1. rock-salt TiN (Fm-3m): vdW-DF2 bulk elastic modulus 246 GPa [expt.: bulk modulus 292 GPa]
2. Mn$_7$Fe (P4/mmm, tetragonal): r²SCAN bulk elastic modulus 89 GPa
3. Sc$_2$Mg$_7$ (P$\bar{3}$1m, trigonal): r²SCAN bulk elastic modulus 42 GPa
4. ZrTiIr (Imma, orthorhombic): r²SCAN bulk elastic modulus 185 GPa
5. In$_2$GaAl$_3$P$_6$ (P$\bar{4}$m2, tetragonal): GGA-PBEsol bulk elastic modulus 80 GPa
6. NaCl-type KI, structure relaxed with r2SCAN+rVV10: RPA bulk elastic modulus 13 GPa [expt.: bulk modulus 11.9 GPa (single crystal, 298 K, from single-crystal elastic constants)]
7. Ba$_4$Ru$_3$O$_{10}$ (Cmce, orthorhombic): HSE bulk elastic modulus 108 GPa [expt.: bulk modulus 113.3 GPa (X-ray diffraction to 5.4 GPa)]
8. NaCuO$_2$ (Pmmn, orthorhombic): r2SCAN+U bulk elastic modulus 74 GPa
9. CaY$_2$Ga$_6$ (P6/mmm, hexagonal): r²SCAN bulk elastic modulus 72 GPa
10. MoO(P$_2$O$_7$) (C2/m, monoclinic): r2SCAN+rVV10 bulk elastic modulus 64 GPa
11. NiTaO$_4$ (I4$_1$md, tetragonal): r2SCAN+U bulk elastic modulus 190 GPa
12. Zr$_3$Mo$_5$ (Im$\bar{3}$m, cubic): SevenNet-l3i5 (machine-learned potential) bulk elastic modulus 180 GPa